DFT results

When C15 ZrFe2 is calculated with DFT-r2SCAN (remark: metallic, and in good metals electrons carry most of the heat), the electronic thermal conductivity at 300 K from the Wiedemann–Franz law (PBEsol) is 28 W m-1 K-1, the ratio of bulk modulus to shear modulus is 1.58, the longitudinal wave velocity is 5.73 km/s, the shear wave velocity is 3.35 km/s, the average speed of sound is 3.72 km/s, the Debye temperature TD is 450 K and the κ_min is 1.1 W m-1 K-1. When ZrFe2 (Fd-3m) is measured, the longitudinal speed of sound is 5674 m/s (C15 Laves, polycrystal, 0.9% porosity, ultrasonic pulse-echo), the transverse speed of sound is 3142 m/s (C15 Laves, polycrystal, 0.9% porosity, ultrasonic pulse-echo) and the Debye temperature is 432 K (polycrystal, from elastic constants, from sound velocities).

We ran r²SCAN+rVV10 on Cl1 I5 Tl2 Zr1 in #107 and found that its VB1–VB2 splitting is 0.00 eV.

We ran DFT-HSE06 on As1 B2 P1 in #112 and found that its ΔEf is -0.29 eV/atom.

When MgScSe2 in P-3m1 is calculated with DFT-r2SCAN, the absorption cross section per unit volume of a small sphere in water from 400 to 700 nm is 5.8 μm²/μm³ and the absorption cross section per unit volume of a small sphere in water from 700 to 1350 nm is 28 μm²/μm³.